1. Fe2Co3Ni3 [P-4m2], +0.5% biaxial strain in the (001) plane: PET-OMat-S (machine-learned potential) E_strained − E_unstrained 0.313 meV atom⁻¹, average in-plane stress (σ_xx + σ_yy)/2 (tensile > 0) 0.907 GPa
2. MgGeN2 [R-3m]: PBE0@PBE theoretical minimum direct band gap 4.891 eV [experiment: MgGeN2 (Pna21): band gap = 4.28 eV (film, optical transmittance)]
3. RaBa3Nb2O9 [P3, No. 143]: GGA-PBEsol theoretical E_g (direct) 3.16 eV
4. AlB2-type NbB2, biaxially strained by +1% in the (11-20) plane: r²SCAN mean density of states in a window of roughly ±0.2 eV centred on E_F 0.345 states/eV per atom, average v_F 8.256 10⁵ m/s, directionally averaged bare plasma frequency 8.566 eV, orientationally averaged ρλ figure of merit 6.085 10⁻¹⁶ Ω m², E_strained − E_unstrained 3.585 meV atom⁻¹, average in-plane stress (σ_xx + σ_yy)/2 (tensile > 0) 6.155 GPa
5. HgI4 [P-4m2]: r2SCAN+rVV10 volume per atom 43.2 Å³ per atom
6. CuAl3 [P4/mmm, No. 123]: GGA-PBEsol lattice parameter a 2.777 Å, c lattice constant 7.611 Å, density 4.089 g/cm3, ⟨d_NN⟩ 2.637 Å
7. Y2Sc3Cu5Ge5 [R3m, No. 160]: r²SCAN net spin moment 0.00 μB/atom
8. LiMo2Te4F [P63/mmc, No. 194]: r2SCAN+rVV10 theoretical band gap E_g 1.17 eV
9. ZrNbNO3 [P21, No. 4]: GGA-PBEsol static dielectric constant ε_0 24.1
10. 6H-SrMnO3: r2SCAN+U highest magnetic moment on any atom 2.51 Bohr magnetons, μ_0M_s 0.00 T, lowest energy among non-FM spin configurations, referenced to FM -66 meV per magnetic atom [experiment: SrMnO3 (Pm-3m): ordered moment = 2.6 μB (for Mn, 77 K, neutron diffraction)]
11. ordered TiGa0.5Al0.5 [Pmm2, No. 25], uniaxial strain ∥ [100]: -1.5%: WC mean density of states in a window of roughly ±0.4 eV centred on E_F 0.770 states/eV per atom
12. InOF [Fddd, No. 70]: HSE theoretical E_g (direct) 3.11 eV
13. GdTaC2 [R-3m, No. 166]: r²SCAN highest magnetic moment on any atom 6.92 Bohr magnetons, μ_0M_s 0.00 T, magnitude of the spin polarization at the Fermi level 0.0 %, lowest energy among non-FM spin configurations, referenced to FM -3 meV per magnetic atom
14. CsLuF4 [P21/c]: r²SCAN heat of formation -3.90 eV/atom
15. UTcC2 [Pnma, No. 62]: r²SCAN density 12.13 g/cm3, formation energy ΔE_cp relative to the most competing phases -6 meV atom⁻¹, cohesive energy of the solid 7.01 eV/atom, density of states at the Fermi level 0.50 per eV per atom
16. LaPd3Ge2 [P6/mmm, No. 191]: r²SCAN density 8.93 g/cm3, cohesive energy of the solid 4.67 eV/atom, density of states at the Fermi level 0.93 per eV per atom
17. Li2BaTiO4 [I-42m, No. 121]: r²SCAN net spin moment 0.00 μB/atom
18. SrFe2P4 [I4/mmm, No. 139]: r²SCAN net spin moment 0.00 μB/atom
19. HfSe2S [P21/m, No. 11]: HSE06+D3 heat of formation -1.30 eV/atom
20. WCr3O8 [Cmmm, No. 65], biaxially strained by +0.8% in the (001) plane: GGA-PBEsol net spin moment 0.66 μB/atom
21. AgAlCl4 [C2/m, No. 12], free-standing 2D crystal, 3L: PBE+D3(BJ) energy of cleavage 0.22 J/m²
22. CoU2O6 [P321, No. 150]: HSE net spin moment 0.11 μB/atom
23. Cs2Au3P2H [R-3m, No. 166]: r2SCAN+rVV10 density 6.87 g/cm3, cohesive energy of the solid 3.25 eV/atom
24. Hf3ZnC2 [P-3m1]: PET-MAD, harmonic, on a structure that the potential relaxed and DFT didn't minimum optical mode frequency at Γ from a machine-learning force field (MLFF, imaginary modes negative) 93 cm^-1, maximum phonon frequency at Γ from a machine-learned interatomic potential (no NAC) 588 cm^-1, phonon ω_min over cell-doubling q (ML potential, < 0 if imaginary) 37 cm^-1, frequency of the most unstable phonon mode with a machine-learned interatomic potential (negative, or 0 if all modes are stable) 0 cm^-1, MLIP maximum phonon frequency 644 cm^-1, first moment of the normalised phonon DOS from a machine-learned potential 275 cm^-1
25. spinel CdFe2O4: r²SCAN volume per atom 11.8 Å³ per atom
26. BiMnSe2Br [R3m]: r2SCAN+rVV10 theoretical E_g (direct) 1.75 eV
27. KCoMo2O8 [P-3m1, No. 164]: r²SCAN density 3.74 g/cm3, cohesive energy of the solid 5.26 eV/atom
28. ordered In0.5Al0.5N [P3m1, No. 156]: r²SCAN volume per atom 12.9 Å³ per atom
29. NaLu2TaO6 [P21]: r2SCAN+rVV10 volume per atom 12.3 Å³ per atom
30. antifluorite Li2Se, uniaxial strain ∥ [001]: +1.6%: GGA-PBEsol volume per atom 17.7 Å³ per atom [experiment: unstrained Li2Se (Fm-3m): volume = 18.05 Å³/atom (diffraction)]
31. SrCu2As4 [Fddd, No. 70]: r²SCAN density 5.66 g/cm3, formation energy ΔE_cp relative to the most competing phases 39 meV atom⁻¹, cohesive energy of the solid 3.41 eV/atom, density of states at the Fermi level 0.23 per eV per atom
32. BaSrCu2 [P63mc]: r²SCAN heat of formation -0.05 eV/atom